First-principles data

We ran DFT-HSE06 on KMgSb (space group P4/nmm, tetragonal) and found that its computed bandgap is 1.89 eV.
When H₄KRb₃ (space group Pm3̄m, cubic) is calculated with DFT-PBEsol, the one-third of the trace of the high-frequency dielectric tensor is 2.933, the long-wavelength refractive index n_∞ averaged over polarisation directions is 1.713 and the linear birefringence (e-ray index minus o-ray index) is 0.000.
When Fe₂GeMn₂ (space group P4/nmm, tetragonal) is calculated with DFT-r2SCAN, the volume is 13.2 Å^3/atom.
We ran DD-r²SCANH with spin-orbit coupling on 6H-BaO₃Ti and found that its DD-r²SCANH direct–fundamental gap difference E_g,dir − E_g is 0.00 eV.
We ran isotropic Eliashberg theory in r²SCAN on CaPdSi₃ (space group Cmm2, orthorhombic) and found that its isotropic Eliashberg T_c is 1.6 K.
As measured, BP (F-43m) has a volume of 11.77 Å³/atom (diffraction). We ran GFN1-xTB (tight binding) on BP (space group P6̄m2, hexagonal) (remark: doubtful: it relaxed to a cell whose proportions differ from the given one's by over 8%) and found that its volume is 11.0 Å^3/atom.
We ran DFT-r2SCAN on Mg₄Rh₅Sm (space group P4/mmm, tetragonal) and found that its D_calc is 7.92 g/cm^3, its E_compound − E_competing phases is 36 meV atom⁻¹ and its density of states at the Fermi energy is 0.42 per eV per atom.
In the lab, unstrained AgMg (beta', Pm-3m) shows a density of 6.033 g/cm³ (single crystal, 300 K). We ran DFT-PBEsol on B2 AgMg (+3% biaxial strain in the (001) plane) (remark: doubtful: the k-mesh, or the interpolation on it, may be too coarse) and found that its D_calc is 6.035 g/cm^3, its mean distance to the closest neighbouring atom is 2.872 Å, its minimum distance from Mg to its nearest neighbors is 2.872 Å, its longest Mg bond length in the first coordination shell is 2.872 Å and its ε_⊥ (normal to the (001) plane) is -3.231 %.
We ran r²SCAN+rVV10 on NiPo₂ (space group P3̄m1, trigonal) and found that its volume is 25.2 Å^3/atom.
When BiClSe (space group Pnma, orthorhombic) is calculated with r²SCAN+rVV10, the static dielectric constant ε_0 is 23.4.
We ran r²SCAN+U+rVV10 on Cl₄MnSr (space group I4₁/a, tetragonal) and found that its D_calc is 3.04 g/cm^3 and its E_compound − E_competing phases is 23 meV atom⁻¹.
Measurements on unstrained NbN (fcc, Fm-3m) find a resistivity of 78 μΩ cm. We ran DFT-PBEsol on delta′-NbN (space group P63/mmc) (-1% biaxial strain in the (0001) plane) and found that its electrical resistivity at 300 K is 14.7 μΩ cm.
As measured, unstrained CaS (Fm-3m) has a smallest direct gap of 5.3 eV. We ran GW (G0W0 from PBE) on NaCl-type CaS (+2% uniaxial strain along [001], other dimensions held) and found that its computed E_g^dir is 5.012 eV.
We ran DFT-r2SCAN on BCaKO₃ (space group C2/m, monoclinic) and found that its D_calc is 2.85 g/cm^3, its E_compound − E_competing phases is -12 meV atom⁻¹ and its E_coh per atom is 5.71 eV/atom.
We ran the Wannier-Mott model (on r²SCAN's masses and permittivity) on Cu2MgGeSe4 (space group Pmn21) and found that its Wannier-Mott exciton radius is 52.1 Å and its exciton binding energy in the hydrogenic Wannier model is 0.016 eV.
In the lab, CaNi2Si (P63/mmc) shows a volume of 17.16 Å³/atom (diffraction). When CaNi₂Si (space group Pnma, orthorhombic) is calculated with DFT-r2SCAN, the volume is 15.2 Å^3/atom.
Experiment gives GaSb (F-43m) at ambient pressure a density of 5.6137 g/cm³ (single crystal, 298 K). Experiment gives GaSb (cubic, F-43m) at ambient pressure a = 6.1 Å. We ran DFT-PBEsol on cubic GaSb (at 1 GPa) and found that its a-axis length is 6.074 Å, its D_calc is 5.676 g/cm^3, its mean distance to the closest neighbouring atom is 2.630 Å, its minimum distance from Sb to its nearest neighbors is 2.630 Å, its longest Sb bond length in the first coordination shell is 2.630 Å and its relative volume variation is -1.867 %.
We ran DFT-r2SCAN on C₄CuNa₃ (space group R3m, rhombohedral) and found that its magnetic moment per atom is 0.00 μB per atom.
When Ba₂Ge₃Pd (space group P6/mmm, hexagonal) is calculated with DFT-r2SCAN, the volume is 27.2 Å^3/atom.
When Ac4Bi3Po (space group I4/mmm) is calculated with anisotropic Eliashberg theory in PBEsol, the anisotropic Eliashberg T_c is 0.0 K.
We ran DFT-HSE06 on Li₂N₂Zr (space group P3̄m1, trigonal) and found that its computed bandgap is 2.82 eV.
When Ge₂Sb₂Sn₃Te₈ (space group P3̄m1, trigonal) is calculated with r²SCAN+rVV10, the density of states at the Fermi energy is 0.014 per eV per atom.
We ran DFT-r2SCAN on C₅TaV₄ (space group I4/m, tetragonal) and found that its D_calc is 7.83 g/cm^3, its E_compound − E_competing phases is 88 meV atom⁻¹, its E_coh per atom is 7.01 eV/atom and its density of states at the Fermi energy is 0.54 per eV per atom.
We ran DFT-HSE06 on O₃PbSr₂ (space group Imm2, orthorhombic) and found that its computed direct gap E_g^dir is 1.63 eV.
We ran DFT-HSE06 on H₂LaLiO₃ (space group Fmmm, orthorhombic) and found that its computed direct gap E_g^dir is 4.83 eV and its D_calc is 3.85 g/cm^3.
We ran G0W0 from r²SCAN, before the exciton on BF₃Ga₂O₃ (space group P31c, trigonal) and found that its one-shot GW bandgap before subtracting the exciton binding energy is 7.78 eV.
We ran DFT-r2SCAN on O₈Ta₂ZnZr (space group P2, monoclinic) and found that its D_calc is 7.68 g/cm^3, its E_compound − E_competing phases is 7 meV atom⁻¹ and its E_coh per atom is 6.84 eV/atom.
In experiments on O2Sn (P42/mnm), the electron mass is 0.3 m_e (density-of-states). We ran DFT (LDA) on rutile O₂Sn and found that its electron effective mass m* is 0.15 m0.
We ran DFT-r2SCAN on BeCuP (space group P4/nmm, tetragonal) (no spin) and found that its shear modulus is 62 GPa and its Young's modulus is 160 GPa.
When LiNaO (space group Pnma, orthorhombic) is calculated with DFT-r2SCAN, the volume is 9.8 Å^3/atom.
When MoSi2-type CuHf₂ (space group I4/mmm, tetragonal) is calculated with PET-OMAD-S (machine-learned potential), the elastic modulus C44 is 67.46 GPa, the polycrystalline Poisson's ratio ν (Hill average) is 0.321, the aggregate compressional wave velocity V_P is 3.689 km/s, the polycrystalline shear wave velocity is 1.893 km/s and the Debye temperature from elastic constants is 240.2 K.
When TaW(0 1 0) (space group P2/m, monoclinic) (15.9 Å film) is calculated with DFT-PBEsol, the work function Φ is 4.81 eV.